Formula  Case  Functional  VBM depth below vacuum [eV]  measured
monazite LaPO4 (010)  top layer O, then O and LaPO, from the bulk band edges  r²SCAN  7.33  -
chalcopyrite SnZnP2 (110)  top layer P, then ZnSn, from the bulk band edges  HSE  5.59  SnZnP2 (I-42d): surface ionisation energy = 5.2 eV